Computed values

Within PET-OMat-S (machine-learned potential), Al3BN4 [Imm2] is found to have a heat of formation of -1.0 eV atom⁻¹.
Within r²SCAN+rVV10, CsGaUS4 [P21/m] is found to have a b-axis hole mass m$_h$,b of 7.5 m_e.
Within rVV10+SOC, PtScTi [P$\bar{6}$2m] is found to have a heat of formation of -0.8 eV atom⁻¹.
CoO$_8$V$_3$ [P1] was studied in r²SCAN+U, where its specific heat capacity at constant volume c$_V$ (T = 298 K) equals 0.646 J/g·K.
Fe$_4$O$_{12}$P$_3$ [Cc] was studied in r²SCAN+U, where its elastic constant C$_{44}$ equals 32.6 GPa, its elastic constant C$_{55}$ equals 53.5 GPa, its elastic constant C$_{66}$ equals 48.7 GPa, its elastic constant C$_{15}$ equals 9.6 GPa, its elastic constant C$_{25}$ equals 5.9 GPa and its elastic constant C$_{35}$ equals -15.8 GPa.
NiO$_{24}$P$_6$Sb$_3$ [R3] was studied in r²SCAN+U, where its average QTAIM charge of Ni equals 1.82 e, its average QTAIM charge of Sb equals 3.30 e, its average QTAIM charge of P equals 3.91 e and its average QTAIM charge of O equals -1.47 e.
In the lab, MoN (P63mc) shows a volume of 10.01 Å³/atom (diffraction). WC-type MoN [P$\bar{6}$m2] was studied in MS-B86bl, where its atomic volume equals 10 A^3/atom.
Within r²SCAN+rVV10, C$_{10}$H$_6$O$_4$ [Fdd2] is found to have an E$_{hull}$ of 351 meV atom⁻¹, an atomisation energy per atom of 5.36 eV atom⁻¹ and a mass density of 1.63 g/cm3.
Within PET-OMat-S (machine-learned potential), AlS [Pnnm] is found to have a VRH shear modulus G of 20.04 GPa, an aggregate Young's modulus Y (VRH) of 50.27 GPa, a Poisson's ratio (Hill) of 0.254, a polycrystalline longitudinal elastic wave velocity v$_l$ of 5.422 km/s, a v$_t$ (polycrystal) of 3.112 km/s and a Debye temperature (elastic) of 358.3 K.
A $\mathrm{La_{Hg}}$ center in Cl$_2$Hg$_2$O$_2$Sr [P2$_1$/c] (4e Wyckoff site, (x, y, z) = (0.4, 0.67, 0.37)) was studied in r²SCAN with HSE06 band edges (remark: further charges may be stable), where its number of unpaired electrons in the +1 charge state equals 0.00 and its number of unpaired electrons in the 0 charge state equals 1.
Ta3Se2 [I4/mmm] was studied in vdW-DF-C09, where its calculated band gap equals 0.0 eV.
Within r²SCAN, tetragonal CuO$_2$Sr is found to have an electric field gradient (EFG) V$_{zz}$ at strontium nuclei of -6.26 ×10²¹ V/m², an asymmetry parameter η of the Sr EFG tensor of 0.00, an unsigned quadrupole coupling constant (QCC) of Sr of 46.2 MHz, a highest-frequency Sr NQR line of 7.70 MHz, an electric field gradient (EFG) V$_{zz}$ at copper nuclei of -0.81 ×10²¹ V/m² and an asymmetry parameter η of the Cu EFG tensor of 0.00.